wurtzite-derived Zn2PN3 by GW (G0W0@r2SCAN) → calculated min. direct gap 5.24 eV, renormalisation factor Z at the valence-band maximum 0.79, QP weight at the CBM 0.83, calculated electronic band gap Eg with SOC included 4.42 eV, calculated lowest direct energy gap with spin–orbit effects 5.24 eV; vs observed: band gap = 3.7 eV (powder, diffuse reflectance)
RbLiMgSe2 (#12) by r2SCAN+rVV10 → calculated min. direct gap 3.16 eV